DFT results

Task: estimate the r2SCAN result for Rb2B10O14(OH)4·H2O (space group No. 2).
Answer: occupation n_2p per O atom 4.9 and band center ε_2p − E_VBM of occupied O states -2.82 eV

Q: What does HSE06 give for A15 trimolybdenum silicide (space group No. 223)?
A: The mean atomic volume is 14.3 A^3/atom.
When it is measured, the volume is 14.64 Å³/atom (diffraction).

Task: estimate the r2SCAN+rVV10 result for the RbLuS2 (10-14)/KZnF3 (110) interface.
Answer: work of separation 0.672 J/m2, shortest distance across the interface 2.15 Å and potential step due to the interface dipole 0.0358 eV

Q: What does r2SCAN give for CaAu5 (space group F-43m)?
A: The relative increase in electrical resistivity with temperature at room temperature is 0.34 % per K, the ρ(77 K) is 7.5 uOhm cm, the current-weighted carrier mean free path ℓ (300 K) is 6.9 nm, the Drude lifetime τD at room temperature is 7.7 fs, the electronic thermal conductivity LσT at room temperature (Wiedemann–Franz) is 24 W/m-K and the unscreened plasma energy ħω_pl is 4.5 eV.

Q: What does HSE06+D3 give for CH4N2Se (space group P-421m) (+1% biaxial strain in the (001) plane)?
A: The unit-cell edge length a is 6.306 Å, the unit cell dimension c is 5.710 Å, the mass per unit volume is 1.799 g/cc, the average nearest-neighbor distance ⟨dNN⟩ is 1.159 Å, the shortest Se nearest-neighbour distance is 1.862 Å and the first-shell Se bond distance (max.) is 1.862 Å.

Task: estimate the r2SCAN result for TbRuAsO (space group No. 129).
Answer: R(450 nm) 40 %, R(550 nm) 48 %, R(633 nm) 44 % and R(650 nm) 43 %

Q: What does r2SCAN give for Hf6PdSe2 (space group P-62m)?
A: The plasma energy ħω_p is 3.01 eV, the root-mean-square Fermi velocity is 3.84 ×10⁵ m/s, the interconnect figure of merit ρλ is 22.1 ×10⁻¹⁶ Ω m², the min. plasma freq. is 1.16 eV, the plasma frequency along the direction where it is highest is 4.95 eV and the best-axis ρλ is 8.25 ×10⁻¹⁶ Ω m².

Q: What does r2SCAN give for Mg2Sc3CrS8 (space group R-3m) (at 600 K)?
A: The third-order force as a percentage of the second-order force for classical thermal displacements is 26, the Γ_4ph as a percentage of Γ_total for heat-carrying phonons is 11 and the coherence contribution to lattice thermal conductivity in percent is 8.

Task: estimate the BEEF-vdW result for CuBi2MnO6 (space group No. 12) (remark: not the ground state).
Answer: maximum atom-resolved spin moment 2.797 Bohr magnetons

Task: estimate the HSE06 result for the (110) surface of MnSn4Te5 (space group I4) (ending in Sn over Te, from the bulk band edges).
Answer: E_vac − E_VBM 4.27 eV

Task: estimate the r2SCAN result for YRhPtAu (space group No. 47).
Answer: DOS(EF) 0.59 per eV per atom

Q: What does r2SCAN give for SrYZn10 (space group Pmmm)?
A: The elastic constant C11 is 169 GPa, the elastic constant C12 is 44.2 GPa, the elastic constant C13 is 44.5 GPa, the elastic constant C22 is 122 GPa, the elastic constant C23 is 52.3 GPa and the elastic constant C33 is 125 GPa.

Task: estimate the r2SCAN+rVV10 result for Ge47Te36Se17 glass (remark: a learned potential made the glass; this method failed its lab check; its conductivities tend to be low).
Answer: κAF at 600 K 0.166 W/m-K

Q: What does r2SCAN give for the (100) surface of Sc4SeS5 (space group C2/m) (ending in Sc over 2 S, from the bulk band edges)?
A: The E_vac − E_VBM is 5.59 eV.

Q: What does PET-OMAD-S (machine-learned potential) give for BaWAs3 (space group No. 12) (P = 1.5 GPa)?
A: The lowest zone-center optical phonon frequency (negative if imaginary) is 57.49 cm^-1.

Task: estimate the r2SCAN+rVV10 result for Na4CaSi2Te6 (space group No. 5).
Answer: mean atomic volume 30.1 A^3/atom

Task: estimate the r2SCAN+U result for LiPuO2(PO4) (space group No. 2).
Answer: electric field gradient Vzz at Li 0.15 ×10²¹ V/m², electric field gradient asymmetry η at the lithium nucleus 0.52, magnitude of CQ(Li) 0.146 MHz, highest Li NQR frequency 0.076 MHz, electric field gradient Vzz at P 0.43 ×10²¹ V/m² and electric field gradient asymmetry η at the phosphorus nucleus 0.89

Task: estimate the r2SCAN result for MnCo3Ge2 (space group No. 164).
Answer: G-modulus 66 GPa

Task: estimate the r2SCAN with HSE06 band edges result for interstitial Zr in Sr2Zr7O16 (space group R-3) (remark: further charges may be stable).
Answer: ZPL for capture of a valence-band hole (initial charge state +3) 3.59 eV, Franck–Condon shift for hole capture at charge +3 1.48 eV, vertical emission energy for radiative hole capture by the +3 state 2.11 eV and free-to-bound emission linewidth at room temperature (hole capture in charge state +3) 0.75 eV

Q: What does r2SCAN give for Fe2IrGa (space group No. 123)?
A: The bare conduction-electron plasma energy Ep is 4.88 eV, the smallest eigenvalue of the unscreened plasma frequency tensor is 3.81 eV, the energy of the lowest-lying plasmon is 18.66 eV, the LSPR quality factor −ε′/ε″ (λ = 633 nm) is 0.26, the opaque-surface solar absorptance α_sol is 38 % and the luminous transmittance of a 10 nm thick film is 19 %.

Task: estimate the PBEsol+SOC result for platinum replacing gold (Pt_Au) in Y3Au2Al3 (space group No. 189) (25% Pt-doped).
Answer: electronic DOS in a window of about ±0.4 eV centered on the Fermi energy 0.662 states/eV per atom

Q: What does r2SCAN+rVV10 give for ordered Rb0.5Li0.5SrBr3 (space group No. 146)?
A: The conduction-band effective mass parallel to the ab plane is 0.38 m_e and the electron effective mass along the c axis is 0.40 m_e.

Q: What does r2SCAN+rVV10 with HSE06 band edges give for P-3m1 MgCl2(0001) on I-42d AgAlSe2(103)?
A: The valence band offset (MgCl2 relative to AgAlSe2) is -2.46 eV and the conduction band offset (MgCl2 relative to AgAlSe2) is 2.23 eV.

Q: What does PBEsol give for Ba2AgSb (space group No. 225)?
A: The ΔHf is -0.72 eV/atom.